{"compound": "Hf2RuZn", "space_group": "Fm-3m", "method": "SevenNet-l3i5 (machine-learned potential)", "shear modulus (Hill average) [GPa]": 17.01, "Young's modulus (Hill average) [GPa]": 49.07, "elastic constant C11 [GPa]": 153.9, "elastic constant C12 [GPa]": 135.8, "elastic constant C44 [GPa]": 25.97, "Poisson's ratio (Hill average)": 0.442}
{"compound": "TlGaCl3F3", "space_group": "P1, #1", "method": "DFT (r2SCAN)", "volume [Å³ per atom]": 19}
{"compound": "Nb-Rh-Zn compound NbRhZn2", "space_group": "Pmmn, #59", "method": "DFT (r2SCAN)", "interband ε2 (0.5 eV)": 34, "interband ε2 (0.75 eV)": 33, "interband ε2 (1 eV)": 40, "interband ε2 (1.25 eV)": 44, "interband ε2 (1.5 eV)": 37, "interband ε2 (2 eV)": 23}
{"compound": "calcium cobalt phosphide Ca3Co4P4", "space_group": "I-43m, #217", "method": "DFT (r2SCAN)", "bulk modulus [GPa]": 124}
{"compound": "silver indium tungsten oxide AgInW2O8", "space_group": "P2/c, #13", "method": "r²SCAN+rVV10", "volume [Å³ per atom]": 12, "measured": "volume 12.95 Å³/atom (diffraction)"}
{"compound": "CaH2P2O7", "space_group": "C2/c, #15", "method": "DFT (r2SCAN)", "elastic constant (C44) [GPa]": 41.5, "elastic constant (C55) [GPa]": 42.1, "elastic constant (C66) [GPa]": 27.3, "elastic constant (C15) [GPa]": -37.0, "elastic constant (C25) [GPa]": 4.1, "elastic constant (C35) [GPa]": -7.0}
{"compound": "YOsGeSi", "space_group": "P21/m, #11", "method": "DFT (r2SCAN)", "absorption of a small sphere in water (400 to 700 nm) [μm²/μm³]": 11, "absorption of a small sphere in water (700 to 1350 nm) [μm²/μm³]": 6.9}
{"compound": "Mn-Cu-Al compound Mn2CuAl3", "space_group": "Cmmm, #65", "method": "DFT (r2SCAN)", "elastic constant (C11) [GPa]": 203, "elastic constant (C12) [GPa]": 49.3, "elastic constant (C13) [GPa]": 83.3, "elastic constant (C22) [GPa]": 206, "elastic constant (C23) [GPa]": 83.9, "elastic constant (C33) [GPa]": 146}
{"compound": "niobium manganese ruthenium silicide NbMnRuSi", "space_group": "F-43m, #216", "method": "DFT (r2SCAN)", "states at the Fermi level per eV per atom of its element (Nb 4d)": 0.084, "states at the Fermi level per eV per atom of its element (Mn 3d)": 0.082, "states at the Fermi level per eV per atom of its element (Ru 4d)": 0.040, "states at the Fermi level per eV per atom of its element (Si 3p)": 0.004}
{"compound": "rubidium calcium zinc fluoride RbCaZnF6", "space_group": "Imma, #74", "method": "DFT (r2SCAN)", "electrons per atom (filled shells, Rb 4p)": 6.0, "band centre from the valence band top (filled shells, Rb 4p) [eV]": -6.85, "electrons per atom (filled shells, Zn 3d)": 9.7, "band centre from the valence band top (filled shells, Zn 3d) [eV]": -4.67, "electrons per atom (filled shells, F 2p)": 5.7, "band centre from the valence band top (filled shells, F 2p) [eV]": -1.75}
{"compound": "magnesium copper gallium selenide MgCuGaSe3", "space_group": "Cm, #8", "method": "DFT (r2SCAN)", "lowest optical phonon at the zone centre (negative if imaginary) [cm⁻¹]": 57.66, "mean lattice thermal conductivity at 300 K [W/(m K)]": 5.818, "mean lattice thermal conductivity at 300 K with a single isotope of each element [W/(m K)]": 5.907}
{"compound": "PtP2 (110) (Pa-3)/AlInN2 (100) (Pmc21) [wurtzite (11-20)] stack", "method": "r²SCAN+rVV10", "work of separation [J/m²]": 1.97, "shortest distance across [Å]": 1.62, "interface dipole [eV]": 0.920}
{"compound": "BrF4·2HF", "space_group": "Pc", "method": "r²SCAN+rVV10", "electron mass (along a) [m_e]": 7.2}
{"compound": "lead oxide PbO", "space_group": "Pnma, #62", "system": "2D form, 4 layers", "method": "r²SCAN+rVV10", "cleavage energy [J/m²]": 0.4}
{"compound": "Ba-Sr-Pb compound BaSrPb6", "space_group": "R-3m, #166", "system": "(10-14) surface", "method": "DFT (r2SCAN)", "surface energy [J/m²]": 0.4}
{"compound": "molybdenum platinum germanide MoPt2Ge3", "space_group": "Pmc21, #26", "method": "DFT (r2SCAN)", "lattice constant a [Å]": 3.618, "lattice constant b [Å]": 9.394, "lattice constant c [Å]": 5.625, "density [g/cm³]": 12.23, "mean distance to the nearest neighbour [Å]": 2.503, "shortest distance between two atoms [Å]": 2.462}